First-principles data

Rb2TlTaSe4 (I-42m) by r2SCAN -> electron band mass 1.05 m0
SrRhGa4 (Pmma) by r2SCAN -> 11 component of the elastic stiffness tensor in Voigt notation 118 GPa, 12 component of the elastic stiffness tensor in Voigt notation 64.5 GPa, 13 component of the elastic stiffness tensor in Voigt notation 36.9 GPa, 22 component of the elastic stiffness tensor in Voigt notation 123 GPa, 23 component of the elastic stiffness tensor in Voigt notation 43.4 GPa, 33 component of the elastic stiffness tensor in Voigt notation 91.1 GPa
CrS2IO8 (C2/m) by r²SCAN+U -> magnitude of the Cr spin magnetic moment with spin-orbit coupling 2.42 μ_B
gamma-P3N5 by r2SCAN -> B0 146 GPa; vs experimental value: bulk modulus = 116 GPa (powder, synchrotron XRD in a diamond anvil cell to 32.6 GPa)
Ni3Cu3Al2 (R3m), Ag on the Cu site (Ag_Cu) (next to 4 Al, 1 Cu and 3 Ni), 1 out of 12 by HSE06 (remark: doubtful: it includes the strain energy of another functional's geometry) -> substitution energy E_sub 0.8 eV
Y3In2Al2 (C2/m) by r2SCAN -> interband ε2 at 0.5 eV 89, interband ε2 at 0.75 eV 48, interband ε2 at 1 eV 31, interband ε2 at 1.25 eV 19, interband ε2 at 1.5 eV 17, interband ε2 at 2 eV 15
Ge2TeSe (R3m) by r²SCAN+rVV10 -> computed Eg^dir 1.17 eV, computed band gap with SOC 0.12 eV
GaAl3Sb4 (Pmn21) by r²SCAN+rVV10 -> E_f -0.2 eV/atom
PdBiSb (Pmn2_1) by r²SCAN+rVV10 -> E_f -0.3 eV/atom
tetragonal ZrO2(001)/orthorhombic FeAs2(010) junction, coincidence cell 2 by r²SCAN+rVV10 -> interface separation energy 0.828 J m-2, shortest interfacial contact distance 1.85 Å, interfacial dipole -0.773 eV
amorphous zinc-tin-oxygen (20 at.% Zn, 20 at.% Sn and 60 at.% O), electrons trapped by the film itself, averaged over sites by HSE06 (remark: this method missed its lab check; a learned potential made the glass; only 1 of 6 sites gave a value) -> vertical charge transition level above the VBM, charge -2 to -1 1.88 eV, vertical charge transition level below the CBM, charge -2 to -1 0.78 eV
InReO4 (I4_1md) by HSE06 -> computed bandgap energy 0.2 eV
KTbGeS4 (P2_1), temp. 600 K by r²SCAN+rVV10 -> median group velocity of heat-carrying phonons along the direction of lowest thermal conductivity 1.2 km/s, τ_median of heat carriers along the axis of smallest κ 5.4 ps
KTl3Cl4 (Cmmm) by r²SCAN+rVV10 -> VBM-referenced center of mass of the occupied Cl 3p partial DOS -2.36 eV
Y2Pt3PdGa2 (P3m1), neutral Y monovacancy (V_Y) (next to 6 Ga, 1 Pd and 7 Pt), 32-atom simulation cell by PBEsol -> mean density of states in a window of roughly ±0.4 eV centred on EF 0.470 states/eV per atom
Li4MnNb2WO12 (P1) by r²SCAN+U -> EFG Vzz (Mn) 1.73 ×10²¹ V/m², manganese electric field gradient (EFG) asymmetry parameter 0.14, absolute value of the nuclear quadrupole coupling constant of manganese 13.8 MHz, frequency of the uppermost Mn NQR line 4.12 MHz, EFG Vzz (W) 9.43 ×10²¹ V/m², tungsten electric field gradient (EFG) asymmetry parameter 0.69
β-SrSi2 (I4_1/amd), hole carriers by r²SCAN+SOC (remark: The undoped crystal's own electrons and holes change the coefficient by 10 μV/K or more up to 10²¹ per cm³ at 300 K, up to 10²¹ at 600 K and up to 10²¹ at 900 K, and the second set's often at heavier doping and lower temperature too. Those values, of which some even have their sign reversed, hang on the overlap, and on giving electrons and holes the same relaxation time. r2SCAN can close a real gap. HSE06 gives these bands no gap) -> Seebeck coefficient α for a doping density of 1e+18/cm³ at 600 K -2 μV K⁻¹, Seebeck coefficient α for a doping density of 1e+19/cm³ at 600 K -2 μV K⁻¹, Seebeck coefficient α for a doping density of 1e+20/cm³ at 600 K -2 μV K⁻¹, Seebeck coefficient α for a doping density of 1e+21/cm³ at 600 K 0 μV K⁻¹
cubic BaZrO3(100)/tetragonal RuO2(100) junction by r²SCAN+rVV10 (remark: this method missed its lab check) -> out-of-plane electronic dielectric constant of the film 4.51
K2CoCr4O14·2H2O (P-1) by r²SCAN+U -> magnetic moment 0.1 Bohr magnetons per atom
Bi2SbS2 (C2/m) by PBEsol -> mean atomic volume 27 Å^3/atom
Pu2Pd2In (P4/mbm) by r2SCAN -> Pu root mean square displacement (1D RMSD) at 0 K 0.033 Å, Pd root mean square displacement (1D RMSD) at 0 K 0.043 Å, In root mean square displacement (1D RMSD) at 0 K 0.042 Å
Hf2NbC3 (P-3m1) by r2SCAN -> electron-phonon coupling parameter λep 0.54, share of the total EPC constant due to the three lowest-frequency phonon branches 24 %, superconducting Tc 3.1 K, Tc (anisotropic) 3.2 K, Tc^McMillan 3.8 K, Allen–Dynes Tc 3.8 K
AgAlI4 (I-4) by r²SCAN+rVV10 -> energy above the convex hull 0.0 meV/atom, cohesive energy Ec 2.73 eV/atom, mass density 4.63 g/cm^3, formation energy with SOC -0.596 eV/atom
Nb2TaSiGe5 (C2) by PET-MAD-S 1.6 (machine-learned potential) -> minimum optical phonon frequency ω_min at the Γ point (imaginary modes negative) 118.9 1/cm
LaPd3Ge2 (C2/m) by r2SCAN -> ρλ along the worst axis 32.2 ×10⁻¹⁶ Ω m²
HfZr2Cu (P4/mmm), (001)-plane biaxial strain: +0.8% by LDA -> minimum optical phonon frequency ω_min at the Γ point (imaginary modes negative) 93.39 1/cm
MnCo2 (C2/m) by r2SCAN -> occupation n_3d per Mn atom 5.8, EF-referenced center of mass of the occupied Mn 3d partial DOS -2.22 eV, occupation n_3d per Co atom 7.7, EF-referenced center of mass of the occupied Co 3d partial DOS -2.86 eV
CaGe4O9 (C2), (010)-plane biaxial strain: -0.5% by rigid-ion Morse (force field) -> mean atomic volume 13 Å^3/atom
Li3Pd4Ga2 (P-3m1) by r2SCAN -> E_f -0.6 eV/atom
BaSbO2Cl (Cmcm), at 600 K by r2SCAN -> median group velocity of heat-carrying phonons along the direction of lowest thermal conductivity 1.7 km/s, τ_median of heat carriers along the axis of smallest κ 13 ps
orthorhombic Cs2S(101)/monoclinic HfO2(10-1) by r²SCAN+rVV10 with HSE06 band edges -> valence band offset ΔEv (positive if lower in HfO2) 1.69 eV, conduction band offset ΔEc (positive if lower in HfO2) -0.75 eV
NaCuZrTe2S (C2/m) by r2SCAN -> interband ε2 at 3 eV 5.1, interband ε2 at 5 eV 8.2